Calculated properties

formula	symmetry	system	method	remark	result	measured
monoclinic La$_{2}$GaN$_{3}$	C2/c	Si-on-Ga substitution, host decomposition products as atomic reservoirs	r²SCAN with HSE06 band edges	-	E$_{f}$(q = +1, E$_{F}$ = E$_{VBM}$) -1.82 eV; E$_{f}$(q = 0, E$_{F}$ = E$_{VBM}$) 0.80 eV	-
Pb2Sn2HgS5	Cm	Cm order with 50% unlike pairs	r²SCAN	-	formation energy -0.47 eV/atom	-
orthorhombic Fe$_{3}$Rh$_{2}$Pt$_{3}$	Immm	-	r²SCAN with spin–orbit coupling	-	magnetic anisotropy energy density 7.31 MJ/m³; E$_{MAE}$ 1.7 meV per magnetic atom; anisotropy field B$_{a}$ 14 T; magnetic hardness parameter √(K/(μ₀M_s²)) 2.37; upper bound on (BH)_max 326 kJ/m³; spin-only saturation magnetization μ₀M_s 1.28 T	-
tetragonal LaZn$_{2}$Al$_{2}$	I4/mmm	-	r²SCAN	-	Drude plasma energy ħΩ_p 4.75 eV; root-mean-square Fermi velocity 7.57 ×10⁵ m/s; ρλ 17.6 ×10⁻¹⁶ Ω m²; minimum plasma frequency 3.78 eV; largest principal plasma frequency 5.17 eV; ρ × λ (best axis) 15.8 ×10⁻¹⁶ Ω m²	-
BaInBi	Pnma	-	r²SCAN+rVV10	-	mean Bader charge on barium atoms 1.23 e; mean Bader charge on indium atoms -0.13 e; mean Bader charge on bismuth atoms -1.10 e	-
monoclinic Pd$_{7}$Bi$_{2}$Te$_{2}$	C2/m	-	r²SCAN	-	number of 5s electrons per tellurium atom in filled states 1.7; Te 5s-band center vs. E$_{F}$ (occupied states) -12.43 eV; number of 5p electrons per tellurium atom in filled states 4.1; Te 5p-band center vs. E$_{F}$ (occupied states) -4.40 eV	-
orthorhombic Mn$_{6}$Fe$_{2}$Co	Amm2	(120) surface	r²SCAN	-	γ$_{surf}$ 2.14 J/m²	-
tetragonal Ga$_{4}$SnSb$_{2}$Se	I$\bar{4}$2m	-	HSE06 with spin–orbit coupling	-	intrinsic charge-carrier density (n$_{i}$, 300 K) 1.8e+13 cm^-3; intrinsic charge-carrier density (n$_{i}$, 600 K) 3.1e+16 cm^-3; intrinsic charge-carrier density (n$_{i}$, 900 K) 5.7e+17 cm^-3	-
monoclinic KBaSiO$_{3}$(OH)	P2$_{1}$	-	r²SCAN	-	principal component of the electric field gradient at the silicon site 3.78 ×10²¹ V/m²; EFG asymmetry (Si) 0.35	-
trigonal PdCrSe$_{3}$	P3	-	r²SCAN+rVV10	the magnetic order is undecided	magnetic moment 0.60 μB per atom	-
trigonal HfZrNbTe$_{6}$	P3m1	+1.6% equibiaxial strain in (0001), other strain components zero	r²SCAN+rVV10	-	wavenumber of the lowest-lying optical phonon at the Brillouin zone centre (negative if imaginary) 18.33 cm-1	-
tetragonal ZrSn$_{2}$	I4/mcm	-	PET-MAD-S 1.6 (machine-learned potential)	doubtful	atomic volume 26.3 Å³/atom	-
tetragonal spinel Cu$_{2}$GeO$_{4}$	-	-	r²SCAN	-	theoretical min. direct gap 1.60 eV	-
cubic TlAlO$_{2}$	Fd$\bar{3}$m	holes in the valence band	r²SCAN with spin–orbit coupling	-	Seebeck coefficient S at T = 900 K and doping concentration 1e+18 cm⁻³ 850 μV K⁻¹; Seebeck coefficient S at T = 900 K and doping concentration 1e+19 cm⁻³ 652 μV K⁻¹; Seebeck coefficient S at T = 900 K and doping concentration 1e+20 cm⁻³ 454 μV K⁻¹; Seebeck coefficient S at T = 900 K and doping concentration 1e+21 cm⁻³ 255 μV K⁻¹	-
monoclinic Li$_{2}$MnUCl$_{8}$	P2/m	-	r²SCAN+U+rVV10	-	theoretical energy band gap 1.06 eV	-
tetragonal SrCuSeF	P4/nmm	Cr-on-Cu substitution	r²SCAN with HSE06 band edges	-	PL FWHM (300 K, electron capture, initial charge +1) 0.30 eV	-
monoclinic Na$_{17}$Fe$_{5}$O$_{16}$	Cm	gap: HSE06, wavelength: 234, period: 100, width: 30, height: 150	r²SCAN+U with the gap of HSE06, with independent particles	-	film n at 234 nm 2.19; k (film, λ = 234 nm) 0.73	-
rhombohedral Sc$_{6}$WO$_{12}$	R$\bar{3}$	+1.2% (0001) biaxial strain	HSE	-	atomic volume 11.6 Å³/atom	unstrained Sc6WO12 (R-3): volume = 11.66 Å³/atom (diffraction)
B33 HfNi	Cmcm	(010) surface, ending in Hf over Ni	r²SCAN	-	outward relaxation of surface Hf atoms relative to the slab center -0.08 Å	-
monoclinic TaVSe$_{3}$	C2/m	-	r²SCAN+rVV10	-	minimum tantalum–selenium bond distance d$_{min}$ 2.54 Å; minimum vanadium–selenium bond distance d$_{min}$ 2.54 Å	-
rhombohedral lanthanum iron oxide	-	-	AM05	-	magnetic moment 0.74 μB per atom	LaFeO3 (orthorhombic perovskite, Pnma): saturation moment per atom = 0.0088 μB (single crystal, in a saturating field, weak ferromagnetic moment of canted antiferromagnet, bulk)
Y3Te2S	P-3m1	-	r²SCAN+rVV10	-	ε$_{2}$^inter(0.5 eV) 50; ε$_{2}$^inter(0.75 eV) 33; ε$_{2}$^inter(1 eV) 19; ε$_{2}$^inter(1.25 eV) 11; ε$_{2}$^inter(1.5 eV) 7.3; ε$_{2}$^inter(2 eV) 4.4	-
RbLaSe$_{2}$ (10$\bar{1}$4) on top of tin(IV) fluoride (001)	-	-	r²SCAN+rVV10 with HSE06 band edges	-	hole barrier from the film into the substrate 5.39 eV; electron barrier from the substrate into the film 2.71 eV	-
monoclinic CaAtBr	C2/m	-	r²SCAN+rVV10	-	electron mass parallel to the b-axis 0.60 m_e; electron effective mass in a direction tilted 5 degrees from the c axis 0.80 m_e; electron eff. mass (5° off the (100) normal) 3.7 m_e	-